Simulation summary

When SiPCl (space group No. 156) is calculated with r²SCAN+rVV10, the effective mass of electrons is 0.33 mₑ.
When Mg3Ga2N4 (space group No. 164) is calculated with HSE06 hybrid DFT, the computed electronic band gap is 2.06 eV.
We ran r²SCAN+rVV10 on ZrSiI (space group No. 129) and found that its volume is 23.8 A^3/atom.
We ran r2SCAN meta-GGA on Cs2LiGaF6 (space group No. 160) and found that its volume is 16.0 A^3/atom. Experimentally, Cs2LiGaF6 (P-3m1) has a volume of 17.20 Å³/atom (diffraction).
We ran DFT (PBE) on MgCN2 (space group No. 131) and found that its ρ is 1.27 g cm⁻³ and its cohesion energy is 5.50 eV/atom.
We ran DFT (PBE) on MgIrPtGa (space group No. 216) and found that its ρ is 13.45 g cm⁻³, its energy above the convex hull of competing phases is 53 meV atom⁻¹, its cohesion energy is 4.80 eV/atom and its density of states at the Fermi energy is 0.45 per eV per atom.
We ran PET-OMAD, anharmonic (SCPH) (on a structure that the potential relaxed and DFT didn't) on CaCuBr3 (space group No. 167) (temperature: 300) and found that its lowest static mode wavenumber in the superlattice at 300 K from SCPH using a machine-learned force field is 18 cm-1, its lowest cell-doubling ω_static (SCPH, 300 K, MLIP) is 23 cm-1, its static frequency of the lowest Γ-point optical phonon, if polar, at 300 K from SCPH with a machine-learned potential is 24 cm-1, its lattice anharmonicity σ from SCPH calculations at 300 K with a machine-learned force field is 0.41, its vibrational free energy F_vib at T = 300 K (SCPH, ML potential) is -67.3 meV atom⁻¹ and its SCPH stabilisation temperature with a machine-learned force field is 0.0 K.
When Cd(NO3)Cl (space group No. 7) is calculated with DD-r²SCANH with spin-orbit coupling, the computed electronic band gap is 7.01 eV.
When K4GeSe4 (space group Pnma) is calculated with r²SCAN+rVV10, the volume is 32.3 A^3/atom.
When RhCoNiAl3 (space group P4mm) is calculated with DFT (PBEsol), the formation energy is -0.78 eV/atom.
We ran r2SCAN meta-GGA on ScGa3O6 (space group No. 33) and found that its formation energy is -2.51 eV/atom.
When BiSbTeS2 (space group No. 62) is calculated with r²SCAN+rVV10, the formation energy is -0.29 eV/atom.
When Ho2CuSb4 (space group Amm2) is calculated with r²SCAN+rVV10, the spin polarization P of the electric current (P < 0 for minority spin) is 0.0 %, the root-mean-square Fermi speed ⟨v_F²⟩^(1/2) is 5.81 10⁵ m/s, the lowest intraband plasma frequency over all polarization directions is 3.05 eV, the ρλ product is 19.5 10⁻¹⁶ Ω m², the (ρλ)_min (best transport axis) is 16.0 10⁻¹⁶ Ω m² and the ρλ along the worst axis is 27.3 10⁻¹⁶ Ω m².
We ran DFT (PBEsol) on TcRhGeAs (space group No. 11) and found that its ρ is 9.69 g cm⁻³ and its density of states at the Fermi energy is 0.63 per eV per atom.
We ran r2SCAN meta-GGA on YZrS2 (space group No. 123) and found that its ρ is 5.22 g cm⁻³, its cohesion energy is 5.80 eV/atom and its density of states at the Fermi energy is 0.603 per eV per atom.
When Ta2Si (space group No. 140) is calculated with DFT (PBE), the formation energy is -0.54 eV/atom. Experiment gives it a formation enthalpy of -125.6 kJ/mol (tetragonal).
When Os9Ir (space group No. 160) is calculated with r2SCAN meta-GGA, the ρ is 22.51 g cm⁻³, the energy above the convex hull of competing phases is 14 meV atom⁻¹, the cohesion energy is 8.01 eV/atom and the density of states at the Fermi energy is 0.63 per eV per atom.
When ordered Ta0.5Nb0.5C (space group No. 123) is calculated with revPBE, the N(E) within ~0.2 eV of E_F is 0.329 states/eV per atom and the mean magnitude of the group velocity on the Fermi surface is 8.643 10⁵ m/s.
We ran r2SCAN meta-GGA on NaNbO3 (space group No. 161) and found that its shear modulus is 53 GPa and its Young's modulus (Y) is 138 GPa.
We ran optB86b-vdW on ZnThSnBr8 (space group No. 16) and found that its volume is 30.4 A^3/atom.
When spinel Y2CdSe4 (space group Fd-3m) is calculated with HSE06 hybrid DFT, the computed smallest direct band-gap energy E_g,dir is 1.48 eV.
We ran vdW-DF-cx on WO2I2 (space group No. 139) and found that its energy cost of exfoliation per unit area (ΔE_exf) is 17.7 meV/Å².
When CsClF (space group No. 55) is calculated with r²SCAN+rVV10, the net magnetic moment μ is 0.00 μB/atom.
We ran DFT (PBE) on K3V5O10 (space group No. 1) and found that its ρ is 3.79 g cm⁻³, its energy above the convex hull of competing phases is 49 meV atom⁻¹, its cohesion energy is 5.58 eV/atom and its density of states at the Fermi energy is 0.25 per eV per atom.